Computed values

HSE06 + spin-orbit coupling gives BaMoON2 in C2221 a Seebeck coefficient along a at zero doping and T = 900 K of -569 μV K⁻¹, an intrinsic Seebeck coefficient along the b axis at 900 K of -611 μV K⁻¹ and a Sc (undoped, 900 K) of -743 μV K⁻¹.

r2SCAN+rVV10 predicts that vacancy-ordered double perovskite cesium tellurium bromide (T/K = 300) has a percentage ratio of third-order to harmonic forces under classical thermal sampling of 24, a 100 × τ_4ph⁻¹/τ_total⁻¹ for heat-carrying modes of 22 and a Wigner coherence term as a percentage of total κL of 21.

DFT-PBEsol gives YGaV2O8 in I-4 an enthalpy of formation of -2.49 eV per atom.

r2SCAN with HSE06 band edges predicts that a substitutional nitrogen impurity at the oxygen site (N_{O}) in strontium peroxide (SrO2) in Pnma, orthorhombic (4c site (0.37, 0.25, 0.57)) has a zero-phonon transition energy for hole capture by the q = -1 defect of 3.21 eV, a relaxation energy for hole capture in charge state -1 of 1.82 eV, an average vibrational quantum for hole capture by a center of charge -1 of 61 meV, a classical barrier ΔEb for non-radiative hole capture in the -1 charge state of 0.26 eV, an emission maximum assuming radiative hole capture by a center of charge -1 of 1.39 eV and a photoluminescence linewidth at 300 K for recombination of a valence-band hole with the defect in charge state -1 of 0.86 eV.

r2SCAN+rVV10 gives LiKS5 in P-1, triclinic a calculated electronic band gap of 0.00 eV.

r2SCAN + spin-orbit coupling predicts that zinc telluride (ZnTe) in P6422, hexagonal (remark: The undoped crystal's own electrons and holes change the coefficient by 10 μV/K or more up to 10¹⁸ per cm³ at 900 K, and the second set's often at heavier doping and lower temperature too. Those values hang on the gap, and on giving electrons and holes the same relaxation time. r2SCAN usually makes a gap too narrow. HSE06 gives these bands a gap of 1.28 eV) has a Seebeck coefficient along a at zero doping and T = 600 K of -585 μV K⁻¹, a Seebeck coefficient along a at zero doping and T = 900 K of -356 μV K⁻¹ and a Sc (undoped, 900 K) of -39 μV K⁻¹.

a dielectric-dependent hybrid + spin-orbit coupling predicts that KNbO3/La0.5Y0.5ScO3 on SrTiO3(001) (remark: this method failed a lab check: barrier for electrons) has a conduction band offset Ec(La0.5Y0.5ScO3) − Ec(KNbO3) of 3.456 eV.

DFT-PBEsol gives Pb4CGe3 in P-4m2, tetragonal ((001) in-plane biaxial strain of +3%, no out-of-plane cell relaxation) a lowest ω_opt(Γ) (< 0 if imaginary) of 28.39 cm-1.

hybrid DFT (HSE06) predicts that BaSr5V2O16As2 in P-1, triclinic has a calculated minimum direct band gap of 5.63 eV.

hybrid DFT (HSE06) gives calcium magnesium silicide (CaMgSi) in F-43m, cubic a calculated minimum direct band gap of 1.69 eV and a calculated Eg^SOC of 1.08 eV. As measured, CaMgSi (Pnma) has a band gap of 0.26 eV (photoemission).

r2SCAN+rVV10 gives MgLa2SrN in P4/mmm, tetragonal a number of 5d electrons per lanthanum atom in filled states of 2.2, a DOS-weighted average of E − EF over occupied La 5d states of -1.34 eV, a number of 4f electrons per lanthanum atom in filled states of 0.2, a DOS-weighted average of E − EF over occupied La 4f states of -1.69 eV, a number of 2p electrons per nitrogen atom in filled states of 4.1 and a DOS-weighted average of E − EF over occupied N 2p states of -2.64 eV.

hybrid DFT (HSE06) gives AlCoNiTi in F-43m, cubic (P = 8 GPa) (remark: without LO-TO splitting) a highest phonon wavenumber at q = 0 (without LO–TO splitting) of 360 cm-1.

DD-RSH-CAM gives a substitutional magnesium impurity at the gallium site (Mg_{Ga}) in ordered In1.75Ga0.25O3 in C2/c, monoclinic (remark: further charges may be stable) a transition level ε(0/-) measured from the VBM of 1.65 eV and a transition level ε(0/-) measured down from the CBM of 2.10 eV.

hybrid DFT (HSE06) gives Ag2CdSiS3Te in Cm an enthalpy of formation of -0.46 eV per atom.

DFT-PBEsol predicts that Al5CuO8 in F-43m, cubic has a volume of 9.2 Å3/atom.

hybrid DFT (HSE06) predicts that BiLi2NaBr6 in R3, rhombohedral has a calculated minimum direct band gap of 4.37 eV, a calculated Eg^SOC of 3.10 eV and a calculated min. direct gap (incl. SOC) of 3.12 eV.

hybrid DFT (HSE06) predicts that hawleyite (cadmium sulphide) has a hole Fermi surface complexity factor (HSE06) of 2.2, a HSE06 hole effective mass along the lightest direction of 0.97 m₀, a largest principal hole effective mass (HSE06) of 0.97 m₀, a smallest HSE06-calculated vertical energy distance from the hole band to the next band near the VB edge of 0.00 eV, an assured hole Fermi surface complexity factor (HSE06) of 2.2 and an assured hole density-of-states effective mass (HSE06) of 1.62 m₀.

HSE06, corrected for spin-orbit coupling predicts that elpasolite cesium sodium bismuth chloride has an enthalpy of formation of -1.67 eV per atom.

DFT (r2SCAN) gives TiYAs in I4/mmm, tetragonal (remark: With all its spins parallel, the crystal lies 28 meV per spin above this order in r2SCAN, which is far more than in the model. So its spins don't follow the model, and none of these values can be relied on) a Curie–Weiss temperature of -24 K.

r2SCAN+rVV10 gives BiNa3Se3 in I-43m, cubic a magnetic moment of 0.00 μ_B/atom.

DFT-PBEsol predicts that Al2GaScN4 in P-42m, tetragonal (ε = -4.5% along [001], all other strain components zero) has a calculated smallest valence-to-conduction band gap at the same k-point of 3.497 eV.

hybrid DFT (HSE06) gives PtNaRbF6 in P312, trigonal a calculated minimum direct band gap of 5.11 eV, a calculated Eg^SOC of 4.81 eV and a calculated min. direct gap (incl. SOC) of 4.81 eV.

DFT (r2SCAN) predicts that a neutral aluminum-on-chromium antisite defect (Al_{Cr}) in Al4Cr2Zr in I4/mmm, tetragonal (28 atoms per supercell, pure elements as reference) has a ΔEf of -0.23 eV.

DFT (r2SCAN) predicts that SnRh3Mg3 in R-3m, rhombohedral has a Mg-site Vzz of 2.41 ×10²¹ V/m², a ηQ(Mg) of 0.23, a Mg quadrupolar coupling constant CQ (absolute value) of 11.6 MHz, a highest NQR transition frequency for Mg of 3.44 MHz, a Rh-site Vzz of 3.85 ×10²¹ V/m² and a ηQ(Rh) of 0.54.

r2SCAN+U predicts that MnTi2O5 in Cmcm has a mh* (∥ b) of 16 m₀.

DFT (r2SCAN) gives Sc6IrAs2 in P-62m a magnetic ordering temperature in the mean-field approximation of 426 K, a Curie–Weiss temperature of 426 K and a bandwidth of the spin-wave dispersion of 306 meV.

HSE06+BSE predicts that double perovskite NbScBa2O6 in Fm-3m, cubic has a lowest direct exciton binding energy of 0.514 eV and a 589 nm refractive index with excitonic contributions included of 2.326.

DFT (r2SCAN) predicts that HfTi2 in Cmcm has a small-sphere absorption in water over the 400–700 nm range of 12 μm²/μm³ and a small-sphere absorption in water over the 700–1350 nm range of 4.1 μm²/μm³.

r2SCAN+rVV10 with HSE06 band edges gives orthorhombic YF3(101) on trigonal ZrSe2(0001) a valence band offset Ev(YF3) − Ev(ZrSe2) of -4.79 eV and a conduction band offset Ec(YF3) − Ec(ZrSe2) of 4.68 eV.

DFT (r2SCAN) predicts that the (101) face of ZnHfSi in Pnma, orthorhombic has a work function Φ of 4.70 eV.

DFT (r2SCAN) predicts that PtRhCr in C2/m, monoclinic has a B0 of 221 GPa.

DFT (r2SCAN) predicts that RhCo2Zr5 in I4/mcm, tetragonal has a real relative permittivity (n² − k²) at 633 nm of -3.5 and an absorptive part ε2 of the complex permittivity for 633 nm light of 25.